Simulation summary

Q: What does MACE-MPA-0 (machine-learned potential) give for YFO (R-3c)?
A: The volume is 11.8 Å³/atom.
As measured, YFeO3 (Pnma) has a volume of 11.19 Å³/atom (diffraction).

Q: What does HSE06 hybrid DFT give for LiCuSn2Te2Se (P63mc)?
A: The volume is 25.4 Å³/atom.